First-principles data

Within DFT-PBEsol, RhRe in No. 51 is found to have a V/N of 14 Å³/atom.
AlScO3 in No. 194 was studied in DFT (LDA), where its V/N equals 11 Å³/atom. As measured, AlScO3 (Pnma) has a volume of 9.30 Å³/atom (283 K, diffraction).
Within DFT-PBEsol, Pt2B in No. 194 ((0001) biaxial strain, ε = +1.5%) is found to have a V/N of 13 Å³/atom.
CdPb5S3Te3 in No. 156 was studied in DFT-r2SCAN, where its V/N equals 29 Å³/atom.
C8H12N2O6 in No. 14 was studied in r²SCAN+rVV10, where its V/N equals 9 Å³/atom.
Within HSEsol, CdLuCsSe3 in No. 63 is found to have a V/N of 30 Å³/atom.
ordered Hg0.4Cd0.6S0.8Se0.2 in No. 160 was studied in PET-OMat-S (machine-learned potential), where its V/N equals 27 Å³/atom.
Within DFT-HSE06, Cr3Si-type PtV3 (uniaxial [110] strain of +1.5%) is found to have a V/N of 14 Å³/atom. Experimentally, unstrained PtV3 (Pm-3n) has a volume of 13.95 Å³/atom (diffraction).
Fe5O8 in No. 12 was studied in r²SCAN+U, where its V/N equals 11 Å³/atom.
garnet-type Ga2Ca3Ge3O12 was studied in DFT-r2SCAN, where its V/N equals 12 Å³/atom. When it is measured, the volume is 11.51 Å³/atom (300 K, diffraction).
Within r²SCAN+rVV10, HfAu2S3 in No. 12 is found to have a V/N of 23 Å³/atom.
Within r²SCAN+rVV10, Zr5Bi4 in I4/m is found to have a V/N of 27 Å³/atom.
Within TPSS, chalcopyrite CdSiSb2 is found to have a V/N of 31 Å³/atom.
Within optPBE-vdW, rhombohedral NiF3 in No. 167 is found to have a V/N of 11 Å³/atom.
Sr6S5Se in No. 12 was studied in SCAN+rVV10, where its V/N equals 28 Å³/atom.
Within r²SCAN+rVV10, C9H6AuClN3PS3 in No. 2 is found to have a V/N of 14 Å³/atom. When C9H6AuClN3PS3 (P-1) is measured, the volume is 14.03 Å³/atom (100 K, diffraction).